CaCuGa2 (Cmcm, #63) was studied in DFT (r2SCAN), where its modulus of elasticity in shear equals 33.6 GPa, its Young's modulus E equals 83.8 GPa, its Poisson's ratio σ equals 0.25, its mass per unit volume equals 5.46 g cm⁻³, its hydrostatic bulk modulus equals 47.2 GPa and its universal anisotropic index equals 1.9.
Within HSE12, a (010)-oriented slab of Hf3Pd2NiGaAl2 (thickness ≈ 12 Å, indexed as {10-10} in the underlying hexagonal cell, Au substituted for the outermost Pd) is found to have a work function of 4.31 eV.
A (001)-oriented slab of Ti2Nb (≈13 Å thick, Ti → Zr substitution at the outermost Ti sites) was studied in DFT (PBEsol), where its calculated bandgap energy equals 0.00 eV.
The (001) face of PdAuBi3 (P2_1/m, #11) (slab: large) was studied in the study of adsorption in BEEF-vdW (on RPBE's structures), where its BEEF-vdW ensemble uncertainty in the H adsorption energy equals 0.10 eV, its σ(E_ads) of CO from the BEEF-vdW ensemble equals 0.23 eV and its BEEF-vdW ensemble uncertainty in the adsorption energy difference between H and CO equals 0.22 eV.
Within r2SCAN with HSE06 band edges, a W_Ta center in weberite-type Y3TaO7 (C222_1, #20) (remark: further charges may be stable) is found to have an unpaired electron count at charge +1 of 0.00, an unpaired electron count at charge 0 of 1, an unpaired electron count at charge -2 of 1 and an unpaired electron count at charge -3 of 2.
LaBi2O4Cl (P4/mmm, #123) (under biaxial strain of -0.5% in the (001) plane) was studied in DFT (r2SCAN), where its cell parameter a equals 3.936 Å, its c equals 9.174 Å, its mass per unit volume equals 7.668 g cm⁻³, its mean nearest-neighbor separation equals 2.422 Å, its minimum first-shell distance around Cl equals 3.417 Å and its maximum first-shell bond length around chlorine equals 3.936 Å. Measurements on unstrained LaBi2O4Cl (P4/mmm) find a = 3.955, c = 9.127 Å (X-ray and neutron powder diffraction).
Within DFT (r2SCAN), Ta2NbAlB8 (P6/mmm, #191) is found to have a number of electrons in occupied 5d states per Ta atom of 3.9, an occupied Ta 5d band center relative to the Fermi level of -4.63 eV, a number of electrons in occupied 4d states per Nb atom of 4.1, an occupied Nb 4d band center relative to the Fermi level of -4.55 eV, a number of electrons in occupied 3p states per Al atom of 1.4 and an occupied Al 3p band center relative to the Fermi level of -8.94 eV.
Within DFT (r2SCAN), YSc2 (Cmcm, #63) is found to have a site-resolved magnetic moment (Y) of 0.32 μB.
LiFeWO4Cl (P2_1/m, #11) was studied in r2SCAN+U, where its total magnetic moment per atom equals 0.00 μB per atom.
Within DFT (r2SCAN), Mg3Au4Ga (P4/mmm, #123) is found to have a Fermi-level density of states of 0.25 per eV per atom.
Within HSE06 + spin-orbit coupling, mobile holes (h⁺) in Sr7Zr(BO3)6 (R-3, #148) (remark: The holes are so heavy that they may hop rather than move in bands, which the calculation assumes) is found to have a Seebeck coefficient (1e+18 cm⁻³ doping, 600 K) of 812 μV K⁻¹, a Seebeck coefficient (1e+19 cm⁻³ doping, 600 K) of 614 μV K⁻¹, a Seebeck coefficient (1e+20 cm⁻³ doping, 600 K) of 416 μV K⁻¹ and a Seebeck coefficient (1e+21 cm⁻³ doping, 600 K) of 217 μV K⁻¹.
Within r2SCAN+U, Sr2MnGe2O7 melilite is found to have an average electron effective mass of 0.43 m₀.